Simulation summary

trigonal SnTl2As2S6 [P-3] was studied in r2SCAN+rVV10, where its electron effective mass equals 0.39 m_0. When unstrained LaAlO3 (pseudocubic, R-3c) is measured, a = 3.792 Å (298 K, pseudocubic cell). When unstrained LaAlO3 (rhombohedral perovskite, R-3c) is measured, the density is 6.51 g/cm³. rhombohedral perovskite LAO (under biaxial strain of -3% in the (0001) plane) was studied in r2SCAN, where its a equals 5.207 Å, its lattice parameter c equals 13.29 Å, its ρ equals 6.826 g/cc, its nearest-neighbor distance averaged over all atoms equals 2.009 Å, its distance from oxygen to the closest atom in its first coordination shell equals 1.868 Å and its d_max from O to its first coordination shell equals 1.868 Å. The (100) surface of NiCu3 [I4/mmm] (8.9 Å film) was studied in HISS, where its DOS within ~0.2 eV of EF equals 0.219 states/eV per atom. HfZrO4 [I41md] was studied in r2SCAN shifted to the HSE06 gap, where its direct absorption edge (α = 1 μm⁻¹) equals 6.01 eV, its computed absorption onset relative to the band gap equals 0.08 eV, its direct absorption edge (α = 10 μm⁻¹) equals 6.25 eV, its α_direct at λ = 589 nm equals 0.00 per μm and its limiting efficiency of a 0.5-micrometre-thick solar cell based on the direct absorption spectrum equals 0.0 %. Within r2SCAN with HSE06 band edges, the Na vacancy (V_Na) in monoclinic Na2K4Si6O15 [C2/c] is found to have a number of unpaired electrons in the 0 charge state of 1 and a number of unpaired electrons in the -1 charge state of 0.00. O-site S (S_O) in orthorhombic VOF2 (vanadium oxydifluoride) [Pnn2] (on 1 of 8 sublattice sites) was studied in r2SCAN, where its computed maximum gap around the Fermi energy equals 0.670 eV and its computed occupied-unoccupied gap equals 0.670 eV. Within r2SCAN, tetragonal RuNb3 [P4/mmm] is found to have a DOS within ~0.2 eV of EF of 0.512 states/eV per atom and a mean Fermi velocity ⟨vF⟩ of 5.817 10⁵ m/s. Within r2SCAN+rVV10, Ba2MgSb2 [Cmc21] is found to have a me* along a of 0.19 m_0, a me*[001] of 0.69 m_0 and an effective mass of electrons along the crystallographic b axis of 0.85 m_0. orthorhombic Cu2GeTeS2 [Imm2] was studied in r2SCAN, where its electron effective mass equals 0.29 m_0. Within r2SCAN, hexagonal Hf2N2S [P63/mmc] is found to have a ratio of bulk modulus to shear modulus of 2.29, a longitudinal sound velocity vL of 5.40 km s⁻¹, a transverse speed of sound of 2.84 km s⁻¹, an average sound velocity of 3.18 km s⁻¹, a θD of 390 K and a minimum phonon thermal conductivity of 1.1 W/(m·K). Within r2SCAN+U, trigonal MoSnNaF6 [P-31c] is found to have an E_hull of 53 meV atom⁻¹, a ρ of 4.20 g/cc and an E_form (SOC) of -2.681 eV per atom. Within PBEsol, monoclinic SnNiCu2O4 [P2/m] (spin spiral, turn angle 90°) is found to have a maximum local spin moment of 1.490 μ_B and a ΔE with respect to the FM-start solution of -7.528 meV per Ni atom. MnGe4S5 [I4] was studied in PBEsol (remark: not the ground state; without LO-TO splitting), where its maximum zone-center phonon frequency (no LO-TO splitting) equals 228 cm-1. Within r2SCAN+rVV10 shifted to the HSE06 gap, LiAg5Br6 [P3m1] is found to have a computed absorption onset relative to the band gap of 0.48 eV, a direct absorption edge (α = 10 μm⁻¹) of 4.42 eV, an α_direct at λ = 589 nm of 0.00 per μm and a limiting efficiency of a 0.5-micrometre-thick solar cell based on the direct absorption spectrum of 10.6 %. Within r2SCAN, monoclinic Ga3Au2Ca [C2/m] is found to have a DOS at EF with SOC of 0.34 per eV per atom. Within r2SCAN shifted to the HSE06 gap, monoclinic EuCa3N2I2 [Pm] is found to have a computed absorption onset relative to the band gap of 0.04 eV, a direct absorption edge (α = 10 μm⁻¹) of 2.12 eV, an α_direct at λ = 589 nm of 9.8 per μm and a limiting efficiency of a 0.5-micrometre-thick solar cell based on the direct absorption spectrum of 27.7 %. hexagonal Ag2Nb [P6/mmm] was studied in BLYP (remark: doubtful), where its C33 equals 307.8 GPa. Within r2SCAN, orthorhombic Fe2Sr2BaN4 [Immm] is found to have a largest on-site spin moment (sphere-integrated) of 1.76 μ_B. CoCu2In2 [P3m1] (at 8 GPa) was studied in HSE12s, where its computed energy gap equals 0.00 eV. Within HISS, monoclinic Co3Pt2Mn [C2/m] is found to have a volume of 14.1 Å³ per atom. BaPbSe2 [R-3m] was studied in PET-MAD-S 1.6 (machine-learned potential), where its volume equals 32.9 Å³ per atom. orthorhombic RbK3O5N2 [Immm] was studied in HSE06, where its computed energy gap equals 1.39 eV. Measurements on LaTaON2 (alloy, Imma) find a band gap of 2.0 eV (optical measurement). Measurements on LaTaON2 (monoclinic perovskite, C2/m) find a band gap of 1.95 eV (powder, UV-vis diffuse reflectance). orthorhombic LaTaON2 (lanthanum tantalum oxynitride) [Fmmm] was studied in HSE06, where its computed minimum vertical gap between the valence and conduction bands equals 1.69 eV and its computed SOC-corrected band gap equals 1.62 eV. Within r2SCAN, orthorhombic Mg2SnO4 (magnesium orthostannate) [Pbam] is found to have an energy offset between the first and second valence bands of 0.15 eV. tetragonal SrSiN2 [I-42d] was studied in PBEsol, where its hole effective mass (harmonic mean over directions) equals 1.283 m_0, its modulus of rigidity (Hill average) equals 72.16 GPa, its Hill-averaged Young's modulus equals 184.6 GPa, its C11 equals 307.7 GPa and its C12 equals 73.12 GPa. LiTi2B6 [C2/m] was studied in PBEsol, where its net magnetic moment μ equals 0.00 μB/atom. A (10-1) slab of monoclinic VBa2Se4 [P21/m] (Ba-terminated, with Se beneath) was studied in r2SCAN+rVV10, where its Δz of surface Ba (positive away from the slab center) equals -0.19 Å. rhombohedral BaNiF6 (barium hexafluoronickelate(IV)) [R-3m] was studied in r2SCAN+U, where its electron effective mass equals 3.70 m_0. tetragonal AuPd6Zr [P4/mmm] was studied in r2SCAN, where its mean atoms-in-molecules (AIM) basin volume for Zr equals 12.3 Å³, its mean atoms-in-molecules (AIM) basin volume for Pd equals 16.1 Å³ and its mean atoms-in-molecules (AIM) basin volume for Au equals 17.6 Å³. A (110) slab of tetragonal CoLa2N2 [I4/mmm] was studied in r2SCAN, where its surface energy γ equals 0.87 J m-2. Within r2SCAN, hexagonal Al3Be4Y4Si [P-6m2] is found to have a r2SCAN electron-phonon resistivity at 300 K in the lowest-resistivity direction of 45.76 μΩ-cm, a resistivity ratio of the least conductive to the most conductive direction at the r2SCAN level of 1.03, a phonon-limited resistivity at 77 K from the Ziman formula (r2SCAN) of 6.73 μΩ-cm, a phonon-limited temperature coefficient of resistivity α (r2SCAN, 300 K) of 0.377 % per K, a τ_Drude (300 K, r2SCAN) of 5.4 fs and a r2SCAN plasma frequency of 4.41 eV. Within r2SCAN, tetragonal Ir3MnTi4 [I4/mmm] is found to have an electronic DOS at the Fermi energy of 0.73 per eV per atom.